First-principles data

formula & space group & system & observed & method & remark & result \\
\hline
TaMoReS6 & Cm & - & - & r2SCAN+D3(BJ) & - & mh* (harmonic average over directions) 0.846 mₑ \\
SrMgAuGa2 & Imm2 & - & - & r²SCAN & - & perceptual lightness L* 82; redness (a*) -7; b* 0.00; CIELAB chroma C* 7 \\
BeAlSiO4(OH) & P2_1/c & - & c = 4.633 Å (euclase, monoclinic, single crystal, 300 K, P21/a setting, single-crystal XRD, on the paper's own axes) & rVV10 & - & lattice parameter along the a axis 4.678 Å; cell length b 14.473 Å; c-axis length 4.832 Å; lattice parameter β 100.32 deg \\
Ga2O3 & C2/m & migration of the phosphorus interstitial, β-phase, 5+ charge state & - & HSE06 & In r2SCAN a form with the displaced host atom further from the guest, or the host further rearranged, lies up to 0.2 eV below the lowest compact form & migration energy barrier along the [0 1 0] direction 2.33 eV \\
AuNi2InSn4 & P-3m1 & - & - & PBEsol+DMFT & - & largest local d moment surviving at long times in the paramagnet 0.044 μ_B; maximum equal-time d-shell moment 0.945 μ_B; quasiparticle mass renormalization 1.093 \\
Y3InGe & Fmm2 & - & - & r²SCAN & - & mean Bader charge on yttrium atoms 1.46 e; mean Bader charge on indium atoms -2.11 e; mean Bader charge on germanium atoms -2.26 e \\
CrAs & I4_1md & lattice parameters set to VAs values & CrAs (zincblende, F-43m): saturation moment per atom = 1.5 μB (film, 300 K, epitaxial on GaAs(001), field in plane, SQUID magnetometry) & WC & - & magnetic moment 0.56 μB per atom \\
Cmc21 WP2(021) on Fm-3m Au(111) & - & - & - & r2SCAN+rVV10 & - & work of separation per unit area 1.73 J m⁻²; minimum interfacial distance 2.33 Å; contact potential 0.0133 eV \\